Crystal	Symmetry	System	Theory	Remark	Result	experiment
tetragonal NpCu₄Al₈	I4/mmm	-	r2SCAN	-	unsigned on-site spin magnetic moment (Np, w/ SOC) 3.51 μB	-
monoclinic K₂SbOF₅	Cm	-	r2SCAN+rVV10	-	V/N 15 Å³ per atom	-
monoclinic zinc diazide	P2₁/c	neutral N vacancy, lattice site 4e, (x, y, z) = (0.2, 0.74, 0.64), at the N-rich chemical potential	r2SCAN+rVV10	-	formation energy before relaxation 0.43 eV; change in net magnetisation 1 μB	-
Sc8GeAs3Te4	R-3m	-	r2SCAN	-	EFG Vzz (Ge) 0.79 ×10²¹ V/m²; Ge-site field-gradient asymmetry parameter 0.00; magnitude of CQ(Ge) 3.76 MHz; highest zero-field quadrupole resonance frequency of the Ge nuclei 0.626 MHz; EFG Vzz (As) 0.29 ×10²¹ V/m²; As-site field-gradient asymmetry parameter 0.36	-
MnP-type zirconium monotelluride	Pnma	-	PET-OMAD-S (machine-learned potential)	-	V/N 24 Å³ per atom	volume = 24.20 Å³/atom (293 K, diffraction)
Sr5InS6	C2/m	-	r2SCAN+rVV10	-	formation energy relative to the convex hull 82 meV per atom; atomization energy per atom 4.68 eV atom⁻¹; crystal density 3.88 g cm⁻³	-
orthorhombic Fe₂Pd	Cmmm	-	EAM (force field)	-	bulk modulus K 153 GPa	-
ZrSnSeS3	Pmn21	-	r2SCAN+rVV10	-	V/N 24 Å³ per atom	-
orthorhombic Ba(SCN)Cl·H₂O	Pnma	-	r2SCAN+rVV10	-	phonon free energy at 50 K 123 meV per atom; phonon free energy at 100 K 120 meV per atom; phonon free energy at 200 K 106 meV per atom; phonon free energy at 298 K 84 meV per atom; phonon free energy at 600 K -17 meV per atom; phonon free energy at 1000 K -200 meV per atom	-
orthorhombic LiSc₂In	Cmcm	-	PET-OMAD-S (machine-learned potential)	-	V/N 21 Å³ per atom	-
monoclinic Zn₃Fe₂(SeO₃)₆	P2₁/c	-	r2SCAN+U	-	formation energy relative to the convex hull 0.0 meV per atom; crystal density 4.44 g cm⁻³	Zn3Fe2(SeO3)6 (monoclinic): density = 4.46 g/cm³ (calculated from X-ray cell)
baddeleyite (zirconium(IV) oxide)	-	Sr-H pair (Sr_Zr–Hᵢ)	r2SCAN	the host may rearrange around Sr_Zr–H_i(+1)	(+1/-1) level relative to the valence band maximum 0.35 eV	-